Calculations on Ba3YRu2O9 (space group P63/mmc) with DFT (r2SCAN) yield a slope of ω(P) for the highest-energy phonon of 8.4 cm-1/GPa, a γ_i of the highest-frequency mode of 1.38, a minimum Grüneisen coefficient of vibrational modes with wavenumbers of at least 50 cm-1 of 0.42 and a bulk modulus (K) of 130 GPa.

Calculations on tetragonal Mo₅Si₃ (space group I4/mcm) with DFT (r2SCAN) yield a slope of ω(P) for the highest-energy phonon of 3.7 cm-1/GPa, a γ_i of the highest-frequency mode of 1.95, a minimum Grüneisen coefficient of vibrational modes with wavenumbers of at least 50 cm-1 of 1.4 and a bulk modulus (K) of 255 GPa. Experimentally, it has a bulk modulus of 242 GPa (single crystal, average of single-crystal elastic constants).

With DFT (r2SCAN), we obtain for Ta₂AlO₆ (space group P4₂/mnm) a slope of ω(P) for the highest-energy phonon of 4.7 cm-1/GPa, a γ_i of the highest-frequency mode of 1.44, a minimum Grüneisen coefficient of vibrational modes with wavenumbers of at least 50 cm-1 of -5.0 and a bulk modulus (K) of 258 GPa.

Calculations on TmNiSb (space group F-43m) with DFT (r2SCAN) yield a slope of ω(P) for the highest-energy phonon of 3.6 cm-1/GPa, a γ_i of the highest-frequency mode of 2.09, a minimum Grüneisen coefficient of vibrational modes with wavenumbers of at least 50 cm-1 of 1.7 and a bulk modulus (K) of 104 GPa.

Calculations on ordered W₀.₂₅Mo₀.₇₅ (space group R3̄m) with DFT (r2SCAN) yield a slope of ω(P) for the highest-energy phonon of 2.1 cm-1/GPa, a γ_i of the highest-frequency mode of 2.19, a minimum Grüneisen coefficient of vibrational modes with wavenumbers of at least 50 cm-1 of 0.93 and a bulk modulus (K) of 284 GPa.

With r2SCAN+rVV10, we obtain for AuPS₄ (space group P1̄) a slope of ω(P) for the highest-energy phonon of 4.8 cm-1/GPa, a γ_i of the highest-frequency mode of 0.07, a minimum Grüneisen coefficient of vibrational modes with wavenumbers of at least 50 cm-1 of -0.6 and a bulk modulus (K) of 8.9 GPa.

Calculations on Ta₄Ba₃O₁₂ (space group Im3̄m) with DFT (r2SCAN) yield a slope of ω(P) for the highest-energy phonon of 7.9 cm-1/GPa, a γ_i of the highest-frequency mode of 2.19, a minimum Grüneisen coefficient of vibrational modes with wavenumbers of at least 50 cm-1 of -1.19 and a bulk modulus (K) of 203 GPa.

With DFT (r2SCAN), we obtain for MoMg₃N₃ (space group Cmcm) a slope of ω(P) for the highest-energy phonon of -4.6 cm-1/GPa, a γ_i of the highest-frequency mode of -0.26 and a bulk modulus (K) of 47 GPa.

Calculations on Ag₃O (space group P3̄1m) with DFT (r2SCAN) yield a slope of ω(P) for the highest-energy phonon of 5.9 cm-1/GPa, a γ_i of the highest-frequency mode of 1.85, a minimum Grüneisen coefficient of vibrational modes with wavenumbers of at least 50 cm-1 of 0.7 and a bulk modulus (K) of 111 GPa.

Calculations on ZnInON (space group Pca21) with DFT (r2SCAN) yield a slope of ω(P) for the highest-energy phonon of 5.2 cm-1/GPa, a γ_i of the highest-frequency mode of 1.19, a minimum Grüneisen coefficient of vibrational modes with wavenumbers of at least 50 cm-1 of -1.3 and a bulk modulus (K) of 137 GPa.

With DFT (r2SCAN), we obtain for lacunar spinel Ti₄GaS₈ a slope of ω(P) for the highest-energy phonon of 5.2 cm-1/GPa, a γ_i of the highest-frequency mode of 0.94, a minimum Grüneisen coefficient of vibrational modes with wavenumbers of at least 50 cm-1 of 0.6 and a bulk modulus (K) of 70 GPa.

Calculations on GaRhZr (space group P6̄2m) with DFT (r2SCAN) yield a slope of ω(P) for the highest-energy phonon of 2.2 cm-1/GPa, a γ_i of the highest-frequency mode of 1.56, a minimum Grüneisen coefficient of vibrational modes with wavenumbers of at least 50 cm-1 of 0.9 and a bulk modulus (K) of 161 GPa.

Calculations on Sr₂SiS₄ (space group P2₁/m) with DFT (r2SCAN) yield a slope of ω(P) for the highest-energy phonon of 5.3 cm-1/GPa, a γ_i of the highest-frequency mode of 0.37, a minimum Grüneisen coefficient of vibrational modes with wavenumbers of at least 50 cm-1 of 0.21 and a bulk modulus (K) of 38 GPa.

With DFT (r2SCAN), we obtain for Pt₃Er (space group Pm3̄m) a slope of ω(P) for the highest-energy phonon of 2.1 cm-1/GPa, a γ_i of the highest-frequency mode of 2.50, a minimum Grüneisen coefficient of vibrational modes with wavenumbers of at least 50 cm-1 of 2.5 and a bulk modulus (K) of 197 GPa.

Calculations on Co₂DyGe₂ (space group I4/mmm) with DFT (r2SCAN) yield a slope of ω(P) for the highest-energy phonon of 4.0 cm-1/GPa, a γ_i of the highest-frequency mode of 1.67, a minimum Grüneisen coefficient of vibrational modes with wavenumbers of at least 50 cm-1 of 1.4 and a bulk modulus (K) of 124 GPa.

Calculations on alpha-AgGaO2 (space group R-3m) with DFT (r2SCAN) yield a slope of ω(P) for the highest-energy phonon of 5.4 cm-1/GPa, a γ_i of the highest-frequency mode of 1.27, a minimum Grüneisen coefficient of vibrational modes with wavenumbers of at least 50 cm-1 of -1.0 and a bulk modulus (K) of 157 GPa. As measured, it has a bulk modulus of 169 GPa (3-layer polytype, powder, synchrotron XRD to 9.7 GPa).